HSE run on monoclinic ytterbium niobate finished: calculated min. direct gap = 4.53 eV [experiment: optical gap 4.9 eV (from a fit with excitons, not a Tauc plot, at room temperature, by diffuse reflectance, on a powder)]
r²SCAN run on Sr2CuH2Se4O12 in P-1, neutral vacant O site, 2i, frac. coords. 0.13 0.8 0.75, μ_O at the O-rich limit finished: defect formation energy without geometry optimisation = 2.79 eV, change in total magnetization = 0.0 μB
HSE run on gallium arsenide, complex formed by Cu incorporated on the Ga sublattice and a Ga-on-As antisite (remark: Cu_Ga–Ga_As(+2) can rearrange into a lower defect; Cu_Ga–Ga_As can rearrange into a lower defect; shallow levels aren't counted) finished: highest stable charge state = 2 e
r2SCAN with HSE06 band edges run on barium hydroxybromide in Pnma, N incorporated on the O sublattice finished: number of unpaired electrons in the +2 charge state = 1, number of unpaired electrons in the +1 charge state = 0.00, number of unpaired electrons in the 0 charge state = 1, number of unpaired electrons in the -1 charge state = 0.00
r2SCAN+rVV10 run on Fddd TiSi2(001) on C2/m MnPS3(001) (remark: this method failed a lab check: work of separation) finished: work of separation = 0.65 J/m2
MACE-MPA-0 (machine-learned potential) run on AlNi4Ti5 in P4/mmm finished: C44 = 57.12 GPa, polycrystalline Poisson's ratio ν (Hill average) = 0.379, vL (polycrystal) = 5.592 km s⁻¹, isotropic aggregate VS = 2.466 km s⁻¹, Debye temperature from elastic constants = 342.2 K
HSE run on Mg4Te3S in Pmm2 finished: calculated min. direct gap = 2.72 eV, calculated band gap including spin-orbit coupling = 2.54 eV
PBEsol with spin–orbit coupling run on Ir4SiP in P4/mmm finished: superconducting gap parameter Δ = 0.049 meV, λL = 31 nm, coherence length = 2000 nm, Sommerfeld constant γ including the electron-phonon factor (1 + λ) = 13 mJ/(K² mol of formula units), density of states at the Fermi level for both spins = 0.68 per eV per atom, Drude plasma energy = 7.5 eV
r²SCAN run on amorphous Zr64Pb36 oxide (remark: a learned potential made the glass) finished: εs = 23.479
DFT-LDA run on MgCdZn2O4 in P-42m, neutral Cd vacancy, 32-atom cell finished: net μ_spin per cell = 2 μB, maximum site-projected spin moment = 0.346 μB
SevenNet-0 (machine-learned potential) run on VLaNaO4 in P4/nmm, under uniaxial strain of -1.5% in the [001] direction (remark: not the ground state) finished: average volume per atom = 13.3 Å3/atom
r²SCAN run on A15 Ta3Ge (110) finished: surface formation energy = 2.15 J/m2
r2SCAN+rVV10 run on PuBaNaCl6 in P-31c finished: ΔEf = -2.53 eV per atom
GGA-PBEsol run on SnCdSSe in P-6m2 finished: average volume per atom = 23.3 Å3/atom
r2SCAN+rVV10 shifted to the HSE06 gap run on C10H16AgF6N4P in C2/c finished: lowest photon energy with direct absorption coefficient α_dir ≥ 1 μm⁻¹ = 3.52 eV, calculated optical absorption onset relative to Eg = 0.00 eV, lowest photon energy with direct absorption coefficient α_dir ≥ 10 μm⁻¹ = 3.52 eV, direct absorption coefficient at 589 nm = 0.00 per μm, maximum theoretical PV efficiency for a 0.5-micrometer-thick absorber (direct absorption only) = 1.2 %
r²SCAN run on orthorhombic KCdF3 in Pnma finished: √⟨u²⟩ per Cartesian component for K at 0 K = 0.065 Å, √⟨u²⟩ per Cartesian component for Cd at 0 K = 0.039 Å, √⟨u²⟩ per Cartesian component for F at 0 K = 0.075 Å
r2SCAN+rVV10 run on InCrSe3 in P21/m finished: Néel temperature TN = 100 K, magnetic ordering temperature in the mean-field approximation = 216 K, Curie–Weiss temperature = 90 K, width of the magnon spectrum = 64 meV, maximum magnon velocity v_max = 10 km s⁻¹
r²SCAN run on scheelite-type sodium pertechnetate in I4_1/a finished: E(VB) − E(VB−1) = 0.00 eV
r²SCAN run on PtIrRh in P4/nmm finished: L* value = 91, CIE 1976 a* coordinate = 0.00, CIELAB b* = 3, CIELAB chroma C* = 3
spin-polarised G₀W₀@r2SCAN run on calcite-type vanadium borate, start: r²SCAN finished: E(lowest empty d) − E_CBM (G0W0, r2SCAN starting point) = 0.00 eV
BEEF-vdW run on manganese germanium diphosphide chalcopyrite finished: ΔEf = -0.16 eV per atom
r2SCAN+U run on CrIn2O3 in Pm finished: net magnetization = 0.00 Bohr magnetons per atom
r²SCAN run on CuSbSe in P213 finished: EFG tensor eigenvalue Vzz for Cu = -0.31 ×10²¹ V/m², electric field gradient asymmetry η at the copper nucleus = 0.00, Cu quadrupolar coupling constant CQ (absolute value) = 1.64 MHz, highest NQR transition frequency for Cu = 0.822 MHz, EFG tensor eigenvalue Vzz for Sb = 23.7 ×10²¹ V/m², electric field gradient asymmetry η at the antimony nucleus = 0.00
r2SCAN+rVV10 run on RuNaCl6 in R-3m finished: E_hull = 58 meV atom⁻¹, cohesive energy of the solid = 2.97 eV per atom, theoretical density = 2.51 g/cm3